Calculated properties

ZrF4 (space group C2/c) | r²SCAN | B/G: 1.73 | speed of longitudinal sound waves: 7.42 km/s | v_t: 4.24 km/s | average acoustic velocity: 4.71 km/s | Debye temperature θ_D: 608 K | κ_L,min: 1.7 W/m-K
AgIn₃Sb₂Te₂ (space group P4̄m2), electrons in the conduction band | HSE06 + spin-orbit coupling | peak τ-scaled power factor σS²/τ at 300 K under the constraint abs(S) ≥ 100 μV K⁻¹: 0.66 ×10¹⁰ W/(m K² s) | peak τ-scaled power factor σS²/τ at 600 K under the constraint abs(S) ≥ 100 μV K⁻¹: 2.0 ×10¹⁰ W/(m K² s)
AgIn(SeO₄)₂ (space group C2/m) | r²SCAN | incompressibility: 40 GPa
Ir6Cu6Al11Ga (space group P1), close pair | HSE (remark: doubtful: it includes the strain energy of another functional's geometry) | defect pairing energy (negative when pairing is favourable): -0.152 eV
KSbP₂S₆ (space group P2₁) | r²SCAN | total magnetic moment per atom: 0.0 μ_B/atom
Ba3In2Ge4 (space group C2/m), Ga substituting for Ge (next to 3 In), 1 in 12 | HSE | substitutional energy: 0.4 eV
Zn₂SiAs₃ (space group Imm2) | r²SCAN | second-order elastic constant C11: 98.0 GPa | second-order elastic constant C12: 37.3 GPa | second-order elastic constant C13: 56.4 GPa | second-order elastic constant C22: 138 GPa | second-order elastic constant C23: 53.0 GPa | second-order elastic constant C33: 120 GPa
strontium lanthanum gallate (space group I4mm), N dopant on an O site (NO), site 4b at 0 0.5 0.15 | HSE (remark: further charges may be stable) | (-/0) level relative to the valence band maximum: 1.93 eV | (-/0) level's depth below the conduction band minimum: 2.85 eV
Pa-3 MgTe2(100) on R-3m BaNiF6(10-10) | r²SCAN+rVV10 with HSE06 band edges | valence band offset E_v(MgTe₂) − E_v(BaNiF₆): 3.12 eV | conduction band offset E_c(MgTe₂) − E_c(BaNiF₆): 0.88 eV
CuAu3Ga2Al2Te8 (space group P2) | r²SCAN | density: 6.62 g/cm^3 | signed distance to the hull of all other phases (positive above): 31 meV per atom | cohesive energy: 3.14 eV per atom
LaAgZnIn (space group F4̄3m) | MACE-MPA-0 (machine-learned potential) | formation energy: -0.4 eV per atom
GaAlP₂ (space group R3m), Mg dopant on a Ga site (MgGa) | HSE | (-/0) level relative to the valence band maximum: 0.07 eV | (-/0) level's depth below the conduction band minimum: 2.19 eV
Ru₃Ti/ZrO₂ | r²SCAN (remark: a learned potential made the glass) | metal work function after separation from the dielectric: 4.047 eV | work per unit area to separate the interface without relaxation: 2.815 J m⁻²
HfSi₂–Si(110) interface, with interfacial Ba | r²SCAN | interfacial energy per unit area (γ_int): 0.87 J m⁻²
elpasolite (dipotassium sodium hexafluoroaluminate) | r²SCAN (remark: without LO-TO splitting) | maximum zone-center phonon frequency (no LO-TO splitting): 590 1/cm [observed: highest zone-centre phonon 590 cm⁻¹ (infrared band)]
Ru₂CuAl₆ (space group C2/c), -1% uniaxial strain along [010] | r²SCAN | N(E) within ~0.4 eV of E_F: 0.447 states/eV per atom | ΔE vs. the undeformed cell: 0.468 meV per atom | longitudinal stress in uniaxial tension (+) or compression (−): -0.854 GPa
Sn4I7Br (space group P3m1) | r²SCAN+rVV10 | in-plane electron effective mass m*_ab: 0.35 mₑ
PdAuF₆ (space group P2₁/c) | r²SCAN | second-order elastic constant C44: 3.0 GPa | second-order elastic constant C55: 5.4 GPa | second-order elastic constant C66: 38.8 GPa | second-order elastic constant C15: 0.3 GPa | second-order elastic constant C25: -3.4 GPa | second-order elastic constant C35: 3.3 GPa
C₁₆H₆Cu₂N₁₆ (space group P2₁/c) | r²SCAN+rVV10 | shear modulus G: 5.3 GPa | modulus of elasticity: 14.4 GPa | transverse contraction ratio: 0.36 | density: 1.97 g/cm^3 | bulk modulus: 13.8 GPa | elastic anisotropy index Aᵁ: 4.7
LiMoO3 (space group P-1) | HSE | computed energy gap: 2.2 eV
BaGeN2 (space group Cmce), electrons | r²SCAN + spin-orbit coupling | maximum S²σ/τ at 300 K: 5.6 ×10¹⁰ W/(m K² s) | maximum S²σ/τ at 600 K: 16 ×10¹⁰ W/(m K² s) | maximum S²σ/τ at 900 K: 26 ×10¹⁰ W/(m K² s)
TiFeIrAl (space group F4̄3m), missing Ti atom (VTi), in the growth that favours it most | r²SCAN with HSE06 band edges | formation energy with the Fermi level at midgap: 2.83 eV
ScBiO3 (space group Cc), +1.5% biaxial strain in the (100) plane | GGA-PBEsol | computed direct band gap: 2.848 eV
Sr3Pd7Ga2 (space group R-3m) | r²SCAN | second-order elastic constant C11: 145 GPa | second-order elastic constant C12: 63.0 GPa | second-order elastic constant C13: 63.0 GPa | second-order elastic constant C33: 164 GPa | second-order elastic constant C44: 32.9 GPa | second-order elastic constant C14: 8.0 GPa
CsAuSnSe₃ (space group C2/m) | HSEsol | computed energy gap: 2.0 eV
In₇GaO₁₂ (space group C2/c) | r²SCAN | incompressibility: 172 GPa
a-ZrO₂–HfO₂ (86 mol% ZrO₂, 14 mol% HfO₂) | r²SCAN+rVV10 (remark: a learned potential made the glass) | κ_min (Cahill-Pohl, 300 K): 1.1 W/m-K | Cahill–Pohl κ_min in the high-temperature limit: 1.2 W/m-K | longitudinal sound velocity v_l: 5.73 km/s | shear wave velocity: 2.99 km/s
Y₃ZnIn₂ (space group P4/mmm) | r²SCAN | average atomic basin volume of yttrium from Bader analysis: 18.2 Å^3 | average atomic basin volume of zinc from Bader analysis: 27.4 Å^3 | average atomic basin volume of indium from Bader analysis: 34.4 Å^3
(CS2)(S12) (space group R-3m) | r²SCAN+rVV10 | mean Bader effective charge Q_B of C: -1.28 e | mean Bader effective charge Q_B of S: 0.09 e
BaPt4Al6 (space group P-6m2) | r²SCAN | hyperbolic window width: 0.00 eV | interband ε_2 averaged over 800–2500 nm: 50
Ca₈In₂SiN₄ (space group Ibam) | r²SCAN shifted to the HSE06 gap | long-wavelength index of refraction: 4.23 | ε_∞: 17.9 | index of refraction at 589 nm: 2.75 | Δn (long-wavelength limit): 0.104 | Δn(589 nm): 0.700 | direct-transition absorption onset at α = 1 × 10⁴ cm⁻¹: 0.60 eV
K3VO2(SO4)2 (space group P21) | HSE | computed minimum direct energy gap: 5.26 eV | computed band gap with SOC: 5.25 eV